Experimentally, NaBr (Fm-3m) at ambient pressure has a heat capacity of 51.38 J/(mol K) (298 K) and a standard entropy of 20.1 cal/(mol K) (298 K, heat capacity integration). Experimentally, NaBr (NaCl structure, Fm-3m) at ambient pressure has a Grüneisen parameter of 1.72 (298 K, thermal expansion data). Experimentally, NaBr (NaCl type, Fm-3m) at ambient pressure has a linear thermal expansion coefficient of 43 10⁻⁶/K. Within DFT-PBEsol, rock-salt NaBr [Fm-3m] (at 6 GPa) is found to have an average linear CTE at 300 K of 17.68 ppm/K, a Grüneisen coefficient at a temperature of 300 K of 1.400, a constant-pressure heat capacity at 300 K of 48.50 J/(mol K) and a S_298.15 of 72.86 J/(mol K). A15 V<sub>3</sub>Ir was studied in PET-OMAD-S (machine-learned potential), where its lowest optical-branch frequency at the BZ center (negative for an imaginary mode) equals 130.8 cm^-1, its average linear CTE at 300 K equals 6.700 ppm/K, its Grüneisen coefficient at a temperature of 300 K equals 1.645, its constant-pressure heat capacity at 300 K equals 92.32 J/(mol K) and its S_298.15 equals 109.24 J/(mol K). Experiment gives KH (Fm-3m) a linear thermal expansion coefficient of 36 10⁻⁶/K (300 to 673 K) and a heat capacity of 37.91 J/(mol K). Within PET-OMAD-S (machine-learned potential), rock-salt KH (remark: doubtful) is found to have an average linear CTE at 300 K of 44.99 ppm/K, a Grüneisen coefficient at a temperature of 300 K of 1.376, a constant-pressure heat capacity at 300 K of 39.60 J/(mol K) and a S_298.15 of 52.64 J/(mol K). ErNiH3 [Pm-3m] was studied in r2SCAN, harmonic, at constant volume, where its harmonic phonon specific heat C<sub>ph</sub> at 298 K using the r2SCAN functional equals 70.5 J/(mol K). rhombohedral CaZnC<sub>2</sub>O<sub>6</sub> [R-3, #148] was studied in PET-OMAD-S (machine-learned potential), where its lowest optical-branch frequency at the BZ center (negative for an imaginary mode) equals 121.6 cm^-1, its average linear CTE at 300 K equals 7.295 ppm/K, its Grüneisen coefficient at a temperature of 300 K equals 0.805, its constant-pressure heat capacity at 300 K equals 161.4 J/(mol K) and its S_298.15 equals 177.8 J/(mol K). Experimentally, GaN (P63mc) has a heat capacity of 35.2 J/(mol K) and a standard entropy of 36.5 J/(mol K) (powder, 298 K, heat-capacity calorimetry). Experimentally, GaN (hexagonal, P63mc) has a linear thermal expansion coefficient of 5.59 10⁻⁶/K. Within PET-OMAD-S (machine-learned potential), zinc-blende GaN [F-43m] is found to have an average linear CTE at 300 K of 4.117 ppm/K, a Grüneisen coefficient at a temperature of 300 K of 0.850, a constant-pressure heat capacity at 300 K of 35.92 J/(mol K) and a S_298.15 of 33.50 J/(mol K). Within PET-MAD, harmonic (on a structure that the potential relaxed and DFT didn't), monoclinic Li-Ba-Pd compound Li<sub>6</sub>BaPd [Cm, #8] (element: Ba) is found to have an upper edge divided by lower edge of the lowest-frequency gap in the phonon spectrum computed with a machine-learning force field (1 without a gap) of 1.2, a MLIP zero-point energy E<sub>ZPE</sub> of 35.8 meV/atom, a S<sub>vib</sub> (298 K, MLIP) of 266.4 J/(mol K), a MLIP harmonic C<sub>V</sub>(298 K) of 182.4 J/(mol K), a MLIP-predicted mean barium phonon frequency of 57 cm^-1 and a one-dimensional root-mean-square displacement of barium at 298 K (MLIP) of 0.171 Å. Nb2Mo2O11 [C2/m] was studied in a learned potential, harmonic, on a structure that the potential relaxed and DFT didn't, where its upper edge divided by lower edge of the lowest-frequency gap in the phonon spectrum computed with a machine-learning force field (1 without a gap) equals 1, its MLIP zero-point energy E<sub>ZPE</sub> equals 75.4 meV/atom and its S<sub>vib</sub> (298 K, MLIP) equals 276 J/(mol K). Within PET-OMAD, quasi-harmonic to first order, at constant pressure, on a structure that the potential relaxed and DFT didn't, CaAuHg [P-62m] is found to have a heat capacity at constant pressure at 300 K by a learned potential of 75.9 J/(mol K). Within PET-OMAD-S (machine-learned potential), orthorhombic Rb<sub>6</sub>Te<sub>2</sub>Se [Immm, #71] is found to have an average linear CTE at 300 K of 31.83 ppm/K, a Grüneisen coefficient at a temperature of 300 K of 1.451, a constant-pressure heat capacity at 300 K of 231.57 J/(mol K) and a S_298.15 of 489.78 J/(mol K). Within a learned potential, quasi-harmonic to first order, at constant pressure, on a structure that the potential relaxed and DFT didn't, tetragonal Sc<sub>4</sub>Ru<sub>7</sub>SiAs<sub>5</sub> [I4mm, #107] is found to have a heat capacity at constant pressure at 300 K by a learned potential of 396 J/(mol K). Experiment gives BaS (Fm-3m) a linear thermal expansion coefficient of 12 10⁻⁶/K (cubic, 298 to 1273 K), a heat capacity of 11.8 cal/(mol K) (293 K) and a standard entropy of 78.2 J/(mol K) (cubic, 298 K). rock-salt BaS [Fm-3m, #225] was studied in DFT-PBEsol, where its average linear CTE at 300 K equals 12.91 ppm/K, its Grüneisen coefficient at a temperature of 300 K equals 1.438, its constant-pressure heat capacity at 300 K equals 48.88 J/(mol K) and its S_298.15 equals 78.98 J/(mol K).